strontium zinc oxide [Pnma] / an estimate of the branch point (r2SCAN) / EBP − E_VBM 2.43 eV
Rb3CmSb2O6 [P-3m1] / r2SCAN meta-GGA / formation energy relative to the convex hull 0.0 meV per atom / cohesive energy of the solid 4.43 eV per atom / theoretical density 5.59 g/cc / total moment μ_tot 0.00 μB per formula unit / SOC-corrected formation energy -2.074 eV per atom
SrVSi₂O₆ [C2/c] / r2SCAN+U / Sr-projected ⟨ωph⟩ 143 cm^-1 / V-projected ⟨ωph⟩ 257 cm^-1 / Si-projected ⟨ωph⟩ 583 cm^-1 / O-projected ⟨ωph⟩ 504 cm^-1
TiPt₂Zn₂Ga intermetallic [Pmc2₁] / r2SCAN meta-GGA / distance between the nearest platinum and gallium atoms 2.54 Å / distance between the nearest platinum and zinc atoms 2.55 Å / distance between the nearest titanium and platinum atoms 2.62 Å / shortest Zn–Zn distance 2.72 Å
praseodymium oxybromide [P4/nmm], O vacancy (V_O) / r2SCAN+rVV10 with HSE06 band edges (remark: further charges may be stable) / luminescence band width at room temperature for capture of an electron by the defect with charge +2 0.49 eV
LiBH4 [Pnma], holes / HSE06 with spin–orbit coupling / S (600 K, doping 1e+18 cm⁻³) 816 uV/K / S (600 K, doping 1e+19 cm⁻³) 618 uV/K / S (600 K, doping 1e+20 cm⁻³) 422 uV/K / S (600 K, doping 1e+21 cm⁻³) 239 uV/K
LiB₆C [Amm2], electron transport / HSE06 with spin–orbit coupling / S (300 K, doping 1e+18 cm⁻³) -350 uV/K / S (300 K, doping 1e+19 cm⁻³) -165 uV/K / S (300 K, doping 1e+20 cm⁻³) -46 uV/K
rubidium aluminum molybdate [P3̄m1] / r2SCAN meta-GGA / Al NQCC (absolute value) 0.247 MHz / highest nuclear quadrupole resonance frequency of aluminum 0.074 MHz / electric field gradient Vzz at Mo 2.81 ×10²¹ V/m² / electric field gradient asymmetry η at the molybdenum nucleus 0.00 / Mo NQCC (absolute value) 1.50 MHz / highest nuclear quadrupole resonance frequency of molybdenum 0.449 MHz
Bi₂ZnZrO₆ (bismuth zinc zirconium oxide) [R3], Zr vacancy (V_Zr), in the growth that favours it most / r2SCAN with HSE06 band edges (remark: further charges may be stable) / defect formation energy at mid-gap 0.32 eV
NaVF6 [C2/m] / r2SCAN meta-GGA / formation energy relative to the convex hull 0.0 meV per atom / cohesive energy of the solid 4.41 eV per atom / theoretical density 2.51 g/cc
LiGaS2 [Pna21] / Boltzmann equation in r2SCAN / relative coherence contribution to the lattice thermal conductivity at room temperature (BTE, r2SCAN) 1.24 % / κph anisotropy ratio (max/min, 300 K, r2SCAN-BTE) 1.26 / lowest directional κL at room temperature (r2SCAN) 10.7 W/m-K / ⟨Γ/ω⟩ (phonon BTE, r2SCAN, 300 K) 0.88 % / directionally averaged lattice thermal conductivity κL at room temperature from the r2SCAN phonon BTE 11.96 W/m-K [measured: thermal conductivity = 8.44 W/(m K) (along a, 296.5 K, laser flash)]
La₆SiSb₂Te₃ [C2/m] / r2SCAN+rVV10 / electric field gradient Vzz at Si 0.38 ×10²¹ V/m² / electric field gradient asymmetry η at the silicon nucleus 0.01 / electric field gradient Vzz at Sb 1.76 ×10²¹ V/m² / electric field gradient asymmetry η at the antimony nucleus 0.17 / Sb NQCC (absolute value) 23.2 MHz / highest nuclear quadrupole resonance frequency of antimony 6.90 MHz